{"compound": "Ni3Sb2Te2", "space_group": "Cm", "method": "G0W0 from r2SCAN", "lifetime of electrons at 2 eV by G0W0 [fs]": 6.5, "inelastic mean free path of electrons at 2 eV by G0W0 [nm]": 4.7, "inelastic mean free path of electrons at 5 eV by G0W0 [nm]": 2.4, "lifetime of holes at 2 eV by G0W0 [fs]": 5.4, "inelastic mean free path of holes at 2 eV by G0W0 [nm]": 0.56}
{"compound": "ZrTiSbP", "space_group": "P6_3mc", "method": "PBEsol+SOC", "plasma energy [eV]": 2.1, "root mean square Fermi speed [×10⁶ m/s]": 0.34, "states of both spins at Fermi level [per eV per atom]": 0.28, "electron phonon coupling lambda": 0.13, "transport electron phonon coupling": 0.15, "phonon energy below which half of the transport coupling lies [meV]": 26}
{"compound": "BaSr3Ti4O12", "space_group": "P4/mmm", "method": "DFT-HSE06", "calculated band gap [eV]": 3.29, "experiment": "Ba0.25Sr0.75TiO3 (alloy, Pm-3m): band gap = 3.4 eV (film, UV-vis spectrophotometry)"}
{"compound": "CaRuO4", "space_group": "I41/a", "system": "-1% biaxial strain in the (001) plane", "method": "r2SCAN+rVV10", "net magnetic moment [μB per atom]": 0.00}
{"compound": "SrBiVO5", "space_group": "P-1", "system": "temperature: 600 K", "method": "DFT-r2SCAN", "lattice thermal conductivity within one 100 nm grain (a) [W/(m K)]": 1.3, "lattice thermal conductivity within one 100 nm grain (b) [W/(m K)]": 1.2, "lattice thermal conductivity within one 100 nm grain (c) [W/(m K)]": 1.5}
{"compound": "BaIr2Cd", "space_group": "R-3m", "method": "DFT-r2SCAN", "formation energy [eV per atom]": -0.12}
{"compound": "ZrNb2C2", "space_group": "R-3m", "method": "BEEF-vdW", "density of states within about 0.2 eV of the Fermi level [states/eV per atom]": 0.294}
{"compound": "LaCoNiGa5", "space_group": "C2/c", "method": "HSE12", "calculated band gap [eV]": 0.00}